{"compound": "Ti-Pt compound TiPt8", "space_group": "I4/mmm", "method": "PBEsol with spin–orbit coupling", "plasma energy (a) [eV]": 4.5, "plasma energy (c) [eV]": 5.1}
{"compound": "neodymium nickel carbide NdNiC2", "space_group": "Amm2", "method": "DFT-r2SCAN", "plasma energy (a) [eV]": 4.2, "plasma energy (b) [eV]": 2.7, "plasma energy (c) [eV]": 2.3}
{"compound": "hafnium molybdenum arsenide HfMoAs", "space_group": "P-62m", "method": "DFT-r2SCAN", "plasma energy (a) [eV]": 1.9, "plasma energy (c) [eV]": 3.3}
{"compound": "magnesium niobium sulfide MgNb3S6", "space_group": "P6_322", "method": "DFT-r2SCAN", "plasma energy [eV]": 2.4, "root mean square Fermi speed [×10⁶ m/s]": 0.36, "states of both spins at Fermi level [per eV per atom]": 0.34, "electron phonon coupling lambda": 0.44, "transport electron phonon coupling": 0.44, "phonon energy below which half of the transport coupling lies [meV]": 19}
{"compound": "Sr-Pd-Sn compound SrPdSn3", "space_group": "I4mm", "method": "DFT-r2SCAN", "plasma energy (a) [eV]": 5.0, "plasma energy (c) [eV]": 3.9}
{"compound": "calcium nickel arsenide CaNi2As2", "space_group": "I4/mmm", "method": "DFT-r2SCAN", "plasma energy (a) [eV]": 4.3, "plasma energy (c) [eV]": 5.7, "measured": "plasma energy = 4.34 eV (single crystal, in the basal plane, 300 K, ab-plane reflectance)"}
{"compound": "CuAu3", "space_group": "Pm-3m", "method": "DFT-r2SCAN", "plasma energy [eV]": 7.5, "root mean square Fermi speed [×10⁶ m/s]": 1.11, "states of both spins at Fermi level [per eV per atom]": 0.28, "electron phonon coupling lambda": 0.23, "transport electron phonon coupling": 0.24, "phonon energy below which half of the transport coupling lies [meV]": 9.5}
{"compound": "Ti-Nb-Mo compound TiNbMo", "space_group": "P3m1", "method": "DFT-r2SCAN", "plasma energy [eV]": 5.1, "root mean square Fermi speed [×10⁶ m/s]": 0.38, "states of both spins at Fermi level [per eV per atom]": 1.16, "electron phonon coupling lambda": 0.78, "transport electron phonon coupling": 0.72, "phonon energy below which half of the transport coupling lies [meV]": 20}